Calculated properties

compound  symmetry  system  functional  remark  isochoric heat capacity at T = 298 K from harmonic lattice dynamics (DFT-PBEsol) [J/(mol K)]  experiment
MgO (magnesium oxide)  -  -  PBEsol, harmonic, at constant volume  -  37.2  heat capacity = 37.2 J/(mol K) (300 K)
neodymium iridate pyrochlore (Nd2Ir2O7)  -  -  PBEsol, harmonic, at constant volume  -  212  -
ThPtAl₆  P4/mmm  element: Al  PBEsol, harmonic, at constant volume  -  178.4  -
LiCoPd₂  P6̄m2  -  PBEsol, harmonic, at constant volume  -  90.8  -
ScCo  Pm3̄m  -  PBEsol, harmonic, at constant volume  -  46.2  -
Nd2Co3Al9  Cmcm  -  PBEsol, harmonic, at constant volume  -  312  -
Li₅Sr₂Mg₂O₂F₉  P4mm  -  PBEsol, harmonic, at constant volume  -  416  -
Sc₂InSe  P6₃/mmc  -  PBEsol, harmonic, at constant volume  -  94.0  -
pyrolusite (manganese dioxide) (MnO2)  -  -  PBEsol, harmonic, at constant volume  -  52.8  heat capacity = 54.76 J/(mol K) (pyrolusite, 298 K)
CaPr₂YZn₂  P4/mmm  element: Ca  PBEsol, harmonic, at constant volume  -  146.4  -
Mn₂Fe₃Al₄  P3̄m1  -  PBEsol, harmonic, at constant volume  relaxed again to a volume 9% smaller than its try's  196.2  -
Ni₅Ge₃  C2/c  element: Ge  PBEsol, harmonic, at constant volume  -  185.6  -